Simulation summary

Compound	Space group	Case	Method	Remark	Highest phonon wavenumber at q = 0 (without LO–TO splitting) [cm⁻¹]	experiment
ordered TiNb<sub>0.5</sub>Ta<sub>0.5</sub>N<sub>2</sub>	Cmmm, No. 65	-	DFT (PBEsol)	without LO-TO splitting	631	-
Ta2Re3	R-3m	-	PET-OMat-S (machine-learned potential)	without LO-TO splitting	191	-
NaCl-type magnesium selenide	-	-	DFT (LDA)	without LO-TO splitting	197	-
Sb<sub>2</sub>GaP<sub>2</sub>As	I-4m2, No. 119	-	DFT (PBEsol)	without LO-TO splitting	337	-
SnAuPdSb	P3m1, No. 156	-	PET-MAD-S 1.6 (machine-learned potential)	without LO-TO splitting	189	-
GaCuSSe	Cc, No. 9	-	DFT (PBE)	without LO-TO splitting	315	-
barium digermanide	P-3m1, No. 164	-	DFT (PBEsol)	without LO-TO splitting	214	-
B1 zirconium(IV) carbide	-	under an applied pressure of 4 GPa	PET-OMAD-S (machine-learned potential)	without LO-TO splitting	415	ZrC (Fm-3m) at ambient pressure: zone-centre TO phonon = 13 THz (zone-centre optical mode, TO and LO not distinguished)
nickel monoaluminide	P4/mmm, No. 123	fixed TiAl cell	DFT (LDA)	without LO-TO splitting	106	-
MoAg2	Immm	-	EAM (force field)	without LO-TO splitting	170	-
delta′-niobium(III) nitride	P6<sub>3</sub>/mmc, No. 194	biaxially strained by +1% in the (0001) plane	DFT (PBE)	without LO-TO splitting	625	-
Hf2ZrC2N	P3m1	-	PET-OMAD-S (machine-learned potential)	without LO-TO splitting	648	-
fluorite cadmium difluoride	Fm-3m, No. 225	-	PET-OMat-S (machine-learned potential)	without LO-TO splitting	285	highest zone-centre phonon = 315 cm⁻¹ (300 K, Raman scattering)
B2 TiRu	Pm-3m	-	DFT (PBEsol)	without LO-TO splitting	232	-
AlAgI<sub>4</sub>	I-4, No. 82	-	r2SCAN+rVV10	without LO-TO splitting	330	-
Cs<sub>2</sub>Na<sub>3</sub>C<sub>2</sub>N<sub>7</sub>	Fmmm, No. 69	-	DFT (r2SCAN)	without LO-TO splitting	2155	-
YTlS<sub>2</sub>	R-3m, No. 166	-	PET-OMAD-S (machine-learned potential)	without LO-TO splitting	265	-
alpha-GeTe	R3m	+3% biaxial strain in the (11-20) plane, other dimensions held	DFT (PBEsol)	without LO-TO splitting	132	unstrained GeTe (rhombohedral, R3m): highest zone-centre phonon = 122 cm⁻¹ (A1 mode, Raman)
ordered CuIn<sub>0.5</sub>Al<sub>0.5</sub>O<sub>2</sub>	P-3m1, No. 164	-	r2SCAN+D3(BJ)	without LO-TO splitting	771	-
YZnAsO	P4/nmm	-	r2SCAN+rVV10	without LO-TO splitting	514	-
ordered In<sub>0.5</sub>Sc<sub>0.5</sub>N	P-4m2, No. 115	-	DFT (PBEsol)	without LO-TO splitting	589	-
hexagonal titanium diboride	-	+1.2% strain applied along the [1-100] axis	PET-MAD-S 1.6 (machine-learned potential)	without LO-TO splitting	805	-
ordered Ta<sub>0.5</sub>Nb<sub>0.5</sub>Mo	P4/mmm, No. 123	-	DFT (PBEsol)	without LO-TO splitting	260	-
WTaGe<sub>4</sub>	P4/mmm, No. 123	-	DFT (PBEsol)	without LO-TO splitting	255	-
NbBeRbO<sub>4</sub>	P2<sub>1</sub>, No. 4	-	DFT (r2SCAN)	without LO-TO splitting	938	-
ordered Hf<sub>0.25</sub>Ti<sub>0.75</sub>C	P4/mmm, No. 123	-	PET-MAD-S 1.6 (machine-learned potential)	without LO-TO splitting	674	-
CsCl-type RuSc	-	-	DFT (PBEsol)	without LO-TO splitting	221	-
InB<sub>3</sub>N<sub>4</sub>	P-43m, No. 215	-	DFT (PBE)	without LO-TO splitting	978	-